C26H20Eu2N4O18 in P-1 was studied in r2SCAN+rVV10, where its elastic constant (C44) equals 9.5 GPa, its elastic constant (C55) equals 8.7 GPa, its elastic constant (C66) equals 9.7 GPa, its elastic constant (C14) equals -0.9 GPa, its elastic constant (C15) equals -2.2 GPa and its elastic constant (C16) equals 3.2 GPa.

Within r2SCAN, the dilute limit of Cu doping in D023 MnPd3 (remark: it replaces Pd) is found to have a heat of solution at saturation of 0.09 eV and a change of volume of -3.2 Å³ per solute atom.

Within r2SCAN, ScTi2Ni2 in P4/mbm is found to have a Curie temperature of 36 K, a mean field temperature of 66 K, a Curie Weiss temperature of 66 K and a magnon bandwidth of 129 meV.

Within r2SCAN, LaNbC2 in Pnma is found to have a formation energy of -0.38 eV/atom.

Cu3Au-type PdCu3 (-2% strain applied along the [111] axis) was studied in PBEsol, where its density of states within about 0.2 eV of the Fermi level equals 0.359 states/eV per atom, its mean Fermi velocity equals 7.034 10⁵ m/s, its energy relative to the unstrained cell equals 3.517 meV/atom and its uniaxial stress, positive in tension equals -4.600 GPa.

An iron substitutional on cobalt (site 1 of 2) in Co2AuSn in Pmmm (+1% biaxial strain in the (100) plane ({110} in the parent tetragonal cell), 1/16 doping) was studied in PBEsol, where its density of states within about 0.4 eV of the Fermi level equals 1.056 states/eV per atom, its spin polarisation near the Fermi level equals -45.81 %, its net spin moment of the cell equals 10.9 μB and its largest spin moment on one atom equals 2.404 μB.

Within r2SCAN, NaCeVO5 in C2/c is found to have a field gradient Vzz (Na) of -1.43 ×10²¹ V/m², a field gradient's asymmetry (Na) of 0.92, a quadrupole coupling size (Na) of 3.59 MHz, a highest NQR line (Na) of 2.04 MHz, a field gradient Vzz (Ce) of -15.2 ×10²¹ V/m² and a field gradient's asymmetry (Ce) of 0.47.

Within r2SCAN+U shifted to the HSE06 gap, Sr18Ni13O42 in P1 is found to have a refractive index at long wavelengths of 2.27, an electronic permittivity of 5.14, a refractive index at 589 nm of 2.45, a birefringence at long wavelengths of 0.191, a birefringence at 589 nm of 0.257 and an onset of direct absorption at 1 per μm of 2.64 eV.

Within r2SCAN+rVV10, ordered Mg0.5Cd0.5Te0.25Se0.75 in C2 is found to have a rms displacement at 298 K (Te, a) of 0.127 Å, a rms displacement at 298 K (Te, b) of 0.124 Å, a rms displacement at 298 K (Te, c) of 0.125 Å, a rms displacement at 298 K (Se, a) of 0.120 Å, a rms displacement at 298 K (Se, b) of 0.123 Å and a rms displacement at 298 K (Se, c) of 0.123 Å.

SrBiO3 in C2/m was studied in r2SCAN + SOC (remark: The undoped crystal's own electrons and holes change the coefficient by 10 μV/K or more up to 10¹⁸ per cm³ at 600 K and up to 10¹⁹ at 900 K, and the second set's often at heavier doping and lower temperature too. Those values, of which some even have their sign reversed, hang on the gap, and on giving electrons and holes the same relaxation time. r2SCAN usually makes a gap too narrow. HSE06 gives these bands a gap of 0.97 eV), where its undoped conductivity over relaxation time (300 K) equals 7.6e-05 ×10¹⁸ per Ω m s, its undoped conductivity over relaxation time (600 K) equals 0.044 ×10¹⁸ per Ω m s and its undoped conductivity over relaxation time (900 K) equals 0.46 ×10¹⁸ per Ω m s.

Ba2YInSe5 in Cmc21 (at T = 300 K) was studied in r2SCAN+rVV10, where its median speed (heat carriers along the worst direction) equals 1.2 km/s and its median lifetime (heat carriers along the worst direction) equals 19 ps.

Within HSEsol+SOC, ordered BaMg2Zn0.5Cd0.5Au in P4mm (superlattice with 2/2 periodicity) is found to have a volume of 25.8 Å³/atom.

Within r2SCAN, YCu4Au3O12 in Im-3 is found to have a formation energy of -0.89 eV/atom.

calcium nitride in C2/m (at T = 300 K) was studied in r2SCAN, where its cubic forces at classical thermal displacements percent of harmonic equals 15, its four phonon percent of heat carrying phonons scattering equals 13 and its tunnelling percent of conductivity equals 24.

Ti2MnGa in P4/mmm was studied in r2SCAN, where its electrons per atom (filled shells, Ti 3d) equals 2.9, its band centre from the Fermi level (filled shells, Ti 3d) equals -2.05 eV, its electrons per atom (filled shells, Mn 3d) equals 6.0, its band centre from the Fermi level (filled shells, Mn 3d) equals -1.81 eV, its electrons per atom (filled shells, Ga 4s) equals 1.2 and its band centre from the Fermi level (filled shells, Ga 4s) equals -7.23 eV.

Within r2SCAN, MnP-type zirconium monotelluride in Pnma is found to have a rms displacement along one axis at 0 K (Zr) of 0.037 Å and a rms displacement along one axis at 0 K (Te) of 0.035 Å.

Within r2SCAN, V2W3Mo2 in C2/m is found to have a formation energy of -0.09 eV/atom.

RuIr3Ga4 in I4/mmm was studied in r2SCAN, where its wavelength (dip in reflectance) equals 400 nm and its reflectance (dip in reflectance) equals 40 %.

Within r2SCAN+rVV10 with HSE06 band edges, Mg vacancy in Mg2CdTe3 in Cc (site 4a at 0 0.08 0) (remark: further charges may be stable) is found to have a zero phonon line (electron capture at charge -1) of 1.37 eV, a relaxation energy (electron capture at charge -1) of 0.35 eV, a mean phonon energy (electron capture at charge -1) of 21 meV, a lower bound on the Huang Rhys factor (electron capture at charge -1) of 17.2, a classical barrier to nonradiative capture (electron capture at charge -1) of 0.74 eV and an emission peak if radiative (electron capture at charge -1) of 1.02 eV.

Within r2SCAN, BaSrHfO4 in I4mm is found to have a bulk over shear modulus of 2.06, a longitudinal sound speed of 5.44 km/s, a transverse sound speed of 2.95 km/s, a mean sound speed of 3.30 km/s, a Debye temperature of 389 K and a minimum lattice thermal conductivity of 1.0 W/(m K).

Ba2NbN3 in C2/c (pH: 7) was studied in a Pourbaix diagram (r2SCAN, with tabulated energies of ions and oxides), where its driving force to decompose in water at pH 7 and 1.23 V equals 3.53 eV per atom and its share of its atoms other than O and H that dissolve or leave as gas at pH 7 and 1.23 V equals 83 %.

Li2Ti2(PO4)3 in Pbcn was studied in r2SCAN+U, where its formation energy equals -2.81 eV/atom.

Within LDA, aluminum arsenide in P42/mnm (remark: without LO-TO splitting) is found to have a highest zone-center phonon frequency of 380 cm-1. Measurements on AlAs (zinc blende, F-43m) find a highest zone-centre phonon of 363 cm⁻¹ (Raman).

Within r2SCAN, CuMg14AlO16 in Pmmm is found to have a highest phonon frequency of 775 cm-1, a highest longitudinal phonon frequency at gamma of 775 cm-1, a mean phonon frequency of 390 cm-1, a Debye temperature of the mean phonon frequency of 749 K, a widest phonon gap of 0 cm-1 and a zero point energy of 72.6 meV/atom.

Ba7Ag(BO3)6 in P-1 was studied in r2SCAN, where its mean Bader charge (Ag) equals 1.22 e, its mean Bader charge (Ba) equals 1.64 e, its mean Bader charge (B) equals 2.39 e and its mean Bader charge (O) equals -1.50 e.

Y4InAsTe2 in P2/m was studied in r2SCAN+rVV10, where its interband ε2 (0.5 eV) equals 25, its interband ε2 (0.75 eV) equals 27, its interband ε2 (1 eV) equals 18, its interband ε2 (1.25 eV) equals 13, its interband ε2 (1.5 eV) equals 10 and its interband ε2 (2 eV) equals 8.4.

Within r2SCAN, La2Ni in P-62m is found to have a width of hyperbolic range of 0.00 eV and a mean interband ε2 from 800 to 2500 nm of 41.

Within PBEsol, CaTlInPbI6 in R3 is found to have a volume of 42.9 Å³/atom.

KBaI3 in Cmcm was studied in r2SCAN+rVV10, where its energy above hull equals 53 meV/atom, its cohesive energy equals 3.38 eV/atom, its density equals 3.98 g/cm³ and its formation energy with spin-orbit coupling equals -1.866 eV/atom.

CuScOTe in P4/nmm (at T = 300 K) was studied in r2SCAN, where its median speed (heat carriers along the worst direction) equals 2.1 km/s and its median lifetime (heat carriers along the worst direction) equals 6.1 ps.

The (011) surface of Sr2ZnF6 in Cmce (ending in half a plane of Sr over 3 F, half a plane of Sr, ZnF4 (out of Zn2F6) and 2 Sr, from the bulk band edges) was studied in HSE06, where its surface ionization energy equals 6.71 eV.

Within r2SCAN+D3(BJ), ZrSnS2Se2 in P3m1 (+1.2% biaxial strain in the (0001) plane) is found to have a hole mass (harmonic mean over directions) of 0.723 m_e, an energy relative to the unstrained cell of 3.131 meV/atom and a mean in-plane stress, positive in tension of 1.732 GPa.